DFT results

Formula  Symmetry  System  Method  Remark  Result  measured
ReZnBa$_2$O$_6$  Fm$\bar{3}$m  -  DFT (r2SCAN)  -  mean atomic volume 13.3 A^3/atom  -
α-Sn  Fd-3m  -  PBEsol, Reuss's bound at 300 K, on the crystal relaxed again in that  -  bulk elastic modulus 40 GPa  bulk modulus = 43 GPa (diamond cubic (alpha))
AlAuYb  Pnma  -  DFT (r2SCAN)  -  Yb 5d orbital occupancy per atom 1.9; mean energy of the filled ytterbium 5d states measured from the Fermi level -3.34 eV; Yb 4f orbital occupancy per atom 13.7; mean energy of the filled ytterbium 4f states measured from the Fermi level -0.33 eV; Au 5d orbital occupancy per atom 9.5; mean energy of the filled gold 5d states measured from the Fermi level -5.49 eV  -
BeNaAs  P6$_3$/mmc  holes  HSE06 with spin–orbit coupling  -  maximum power factor divided by relaxation time at room temperature with a Seebeck coefficient magnitude of at least 100 μV/K 6.8 ×10¹⁰ W/(m K² s); maximum power factor divided by relaxation time at 600 K with a Seebeck coefficient magnitude of at least 100 μV/K 30 ×10¹⁰ W/(m K² s)  -
Al$_2$Dy$_2$TeSe$_5$  Amm2  -  r2SCAN+D4  -  static ε$_r$ 24.3  -
alpha-titanium nitride iodide  -  Ce dopant on a Ti site, chemical potentials set by the host's decomposition products  r2SCAN+rVV10 with HSE06 band edges  further charges may be stable  E$_f$(q = +2, E$_F$ = E$_{VBM}$) 2.14 eV; E$_f$(q = 0, E$_F$ = E$_{VBM}$) 2.17 eV  -
NbRhGe  F-43m  Al on Ge's site  r2SCAN with HSE06 band edges  -  acceptor ionization energy (−1/0) 0.01 eV; (−1/0) level's depth below the conduction band minimum 1.34 eV  -
MnPb$_4$Sb$_6$S$_{14}$  P2$_1$/c  -  DFT (r2SCAN)  -  elastic stiffness constant C$_{46}$ -0.4 GPa  -
ScCl$_3$ (scandium(III) chloride)  R$\bar{3}$  -  r2SCAN+rVV10  -  average Bader volume of Sc 9.5 Å^3; average Bader volume of Cl 30.7 Å^3  -
Sn$_3$AgPd$_4$Sr$_2$  P$\bar{4}$m2  -  DFT (r2SCAN)  -  CIE 1976 lightness 80; a* 7; b* coordinate in CIELAB colour space 13; colour coordinate C* (CIELAB) 15  -
GaTi$_2$Zr  P4/mmm  -  DFT (r2SCAN)  -  ω$_p$ 2.32 eV; v$_F$,rms 2.68 ×10⁵ m/s; bulk resistivity × electron mean free path 26.5 ×10⁻¹⁶ Ω m²; minimum plasma frequency 2.04 eV; max. plasma freq. 2.44 eV; resistivity scaling figure of merit ρλ for the best axis 24.0 ×10⁻¹⁶ Ω m²  -
Pt$_5$Fe  Cmmm  -  EAM (force field)  -  mean atomic volume 14.3 A^3/atom  -
YSbS3  P21/m  -  r2SCAN+rVV10  -  m* of holes at 9° from the normal to (100) 0.45 m0; b-axis hole mass m$_h$,b 0.93 m0; m* of holes at 9° from the c-axis 1.3 m0  -
TiTl$_2$I$_5$Br  I4mm  -  r2SCAN+rVV10  -  mean atomic volume 36.4 A^3/atom  -
AlPdHf  P$\bar{6}$2c  -  DFT (r2SCAN)  -  electric field gradient V$_{zz}$ at Hf 11.7 ×10²¹ V/m²; (V$_{xx}$ − V$_{yy}$)/V$_{zz}$ at the Hf site 0.49; size of the Hf NMR quadrupolar coupling C$_Q$ 952 MHz; Hf NQR frequency ν$_{NQR}$ (highest line) 199 MHz; electric field gradient V$_{zz}$ at Al 1.07 ×10²¹ V/m²; (V$_{xx}$ − V$_{yy}$)/V$_{zz}$ at the Al site 0.60  -
Ga$_3$PdSc$_6$  P2$_1$/m  -  DFT (r2SCAN)  -  electric field gradient V$_{zz}$ at Pd 2.16 ×10²¹ V/m²; (V$_{xx}$ − V$_{yy}$)/V$_{zz}$ at the Pd site 0.87; size of the Pd NMR quadrupolar coupling C$_Q$ 34.5 MHz; Pd NQR frequency ν$_{NQR}$ (highest line) 9.31 MHz  -